DFT results

DFT (PBE) gives B32 LiCd a density of states N(E) averaged over approximately EF ± 0.2 eV of 0.338 states/eV per atom and a mean Fermi velocity ⟨vF⟩ of 10.13 10⁵ m/s. DFT (PBEsol) gives GaAl2PN2 [P3m1] a density of states N(E) averaged over approximately EF ± 0.2 eV of 0.104 states/eV per atom, an arithmetic mean of the Voigt and Reuss shear moduli of 57.71 GPa, a Hill-averaged Young's modulus of 150.8 GPa, a single-crystal elastic constant C11 of 202.7 GPa, a single-crystal elastic constant C12 of 75.22 GPa and a single-crystal elastic constant C13 of 82.11 GPa. Experiment gives unstrained Al (Fm-3m) a plasma energy of 14.76 eV (Drude fit to measurements, epsilon infinity taken as 1), a plasma energy of 14.76 eV (Drude parameter) and a product of resistivity and mean free path of 7.6 10⁻¹⁶ Ω m² (single crystal, by Fuchs' model, residual resistivity against thickness). r2SCAN meta-GGA gives fcc aluminum ((111) in-plane biaxial strain of +0.8%) a density of states N(E) averaged over approximately EF ± 0.2 eV of 0.359 states/eV per atom, a mean Fermi velocity ⟨vF⟩ of 15.24 10⁵ m/s, a polarization-averaged intraband plasma energy of 12.35 eV, a ħω_p,ab of 12.40 eV, an unscreened plasma frequency along c of 12.24 eV and an orientation-averaged ρλ product of 5.341 10⁻¹⁶ Ω m². DFT (PBE) predicts that LaZn [Pm-3m] has a density of states N(E) averaged over approximately EF ± 0.2 eV of 1.071 states/eV per atom, a mean Fermi velocity ⟨vF⟩ of 4.008 10⁵ m/s, an arithmetic mean of the Voigt and Reuss shear moduli of 25.40 GPa, a Hill-averaged Young's modulus of 64.58 GPa, a single-crystal elastic constant C11 of 68.87 GPa and a single-crystal elastic constant C12 of 36.18 GPa.